[r2SCAN+U] Sr2CrO4Cl [#57], temperature: 600 K: isochoric heat capacity = 2.23 MJ/(m³ K)
[r²SCAN] Sc4Mg3Ru [#123]: reflectance (450 nm) = 49 %, reflectance (550 nm) = 52 %, reflectance (633 nm) = 55 %, reflectance (650 nm) = 56 %
[HSE] CuAg3In2 [P2/m]: volume = 18.3 Å³ per atom
[PBE0] InGaZnO4 [#10], missing In atom complexed with a Zn-on-Ga antisite defect (VIn–ZnGa), ordered alloy phase (remark: Zn_Ga–v_In(0) can rearrange into a lower defect; the host may rearrange around Zn_Ga–v_In(0); Zn_Ga–v_In can rearrange into a lower defect; the host may rearrange around v_In(0)): binding energy (positive if they attract) (Zn_Ga(0) + v_In(0) → Zn_Ga–v_In(0)) = 0.71 eV
[r2SCAN+U+rVV10] AgVNO5 [P21/m]: calculated band gap = 0.38 eV
[r²SCAN] Fe3Se4S2 [Pm]: electron density of states mass = 3.0 m_e, effective density of conduction states at 300 K = 1.3e+20 per cm³, distance to the next conduction band = 0.04 eV, hole mass = 0.94 m_e, hole density of states mass = 1.4 m_e, effective density of valence states at 300 K = 4.1e+19 per cm³
[r²SCAN] Ga4SnO8 [#12], temperature: 300 K: cubic forces at classical thermal displacements percent of harmonic = 14, four phonon percent of heat carrying phonons scattering = 5, tunnelling percent of conductivity = 2
[PET-OMAD-S (machine-learned potential)] zinc-blende GaN [#216]: transverse speed of sound in a polycrystal = 4.047 km/s, elastic Debye temperature = 595.6 K [experimental value: GaN (P63mc): transverse speed of sound 4.44 km/s (from the single-crystal elastic constants), Debye temperature 600 K (298 K)]
[r²SCAN] Ti3O3N2 [#63]: band edge's slope at 300 K (conduction edge at a fixed lattice) = -0.02 meV/K, band edge's zero point shift (conduction edge at a fixed lattice) = -133 meV, band edge's shift at 300 K (conduction edge at a fixed lattice) = -130 meV
[GGA-PBEsol] Fe3Ga2 [#166]: volume = 13.0 Å³ per atom
[r2SCAN+rVV10] NaAlTe2 [#140], (110) slab, top layer a half-occupied layer of Na, then Te: outer atoms move out from slab middle (Na) = -0.62 Å
[HSE] LaPdSi [#187], -2.4% uniaxial strain parallel to [1-100]: lowest optical phonon at the zone centre (negative if imaginary) = 96.63 cm⁻¹
[r2SCAN+rVV10] Pt(100)/YCuO2(11-22) (remark: this method failed a lab check: work of separation): work of separation = 1.85 J/m²
[r2SCAN+rVV10] K2TlUSe4 [#10]: electron density of states mass = 13 m_e, effective density of conduction states at 300 K = 1.2e+21 per cm³, distance to the next conduction band of its spin = 0.00 eV, hole mass = 1.2 m_e, hole density of states mass = 1.5 m_e, effective density of valence states at 300 K = 4.7e+19 per cm³
[MACE-MPA-0 (machine-learned potential)] Ba2IrO4 [#139], -1% uniaxial strain parallel to [110]: energy relative to the unstrained cell = 0.647 meV/atom, uniaxial stress, positive in tension = -1.307 GPa
[r2SCANh] NbN [Fm-3m]: elastic constant C33 = 715 GPa, elastic constant C44 = 80.2 GPa, elastic constant C66 = 80.2 GPa [experimental value: C44 117 GPa (295 K, neutron scattering)]
[r²SCAN] BaCuZn2 [#160]: volume = 23.5 Å³ per atom
[r²SCAN] La2Au6Si3 [#189]: mean Bader basin volume (La) = 21.1 Å³, mean Bader basin volume (Au) = 23.6 Å³, mean Bader basin volume (Si) = 14.1 Å³
[G0W0+BSE] C6H8Al2O4 [#2], +1% uniaxial strain parallel to [001]: binding energy of the lowest direct exciton = 1.387 eV, energy of the lowest bright exciton = 4.412 eV, refractive index at 589 nm with excitons = 1.775
[r²SCAN] Zr2TaWC4 [P63/mmc], dilute Cu solute: heat of solution of Cu = 2.47 eV, heat of solution of Cu at saturation = 2.47 eV, change of volume by one atom of Cu = 9.7 Å³, excess of the heat at saturation over that from the element = 0.00 eV
[r2SCAN+SOC] K2AuAlCl6 [C2]: valence spin splitting = 0.00 meV, conduction spin splitting = 0.00 meV
[r²SCAN] MnVCo6Ga4 [#12] (remark: doubtful): density of states within about 0.4 eV of the Fermi level = 0.498 states/eV per atom, spin polarisation near the Fermi level = 13.31 %, largest spin moment on one atom = 3.332 μB
[r²SCAN] Sb3O4Cl [#13]: highest polar longitudinal frequency = 770 cm-1
[r²SCAN] Ti3Ta2B6 [#65]: colour CIELAB (L*) = 75, colour CIELAB (a*) = 0.00, colour CIELAB (b*) = 0.00, colour CIELAB (C*) = 1
[r²SCAN] Ra3TcO6 [#12]: sizes of spin moments (with spin-orbit coupling, Tc) = 0.51 μB
[r²SCAN] Pb4SSe2Te [#12], +1.5% isotropic strain within the (001) plane (remark: doubtful): mean electron mass = 0.16 electron masses
[BLYP] InGeP [#160] (remark: doubtful: it includes the strain energy of another functional's geometry): energy of formation = 0.08 eV per atom
[r2SCAN+U with independent particles and r2SCAN+U's gap, at 589 nm] wolframite-type NiMoO4 [P2/c]: birefringence at 589 nm, if that lies below the direct gap = 0.304, refractive index at 589 nm, if that lies below the direct gap = 2.87
[r2SCAN+rVV10 shifted to the HSE06 gap] Cs2SrEuSb2 [#115]: calculated onset above band gap = 0.10 eV, onset of direct absorption at 10 per μm = 3.29 eV, direct absorption at 589 nm = 3.4 per μm, efficiency of an ideal solar cell 0.5 μm thick by direct absorption = 21.3 %
[HSE] LiMg3(PO4)(P2O7) [#62]: calculated least direct gap = 7.47 eV, calculated band gap with spin-orbit coupling = 7.47 eV
[r²SCAN] MgRu4Si3 [#123]: permittivity at 633 nm (ε1) = 6.3, permittivity at 633 nm (ε2) = 5.3
[r2SCAN+rVV10, without spin-orbit coupling, over all directions] Sn2Sb2Se5 [P-3m1]: mean electron mass = 0.23 electron masses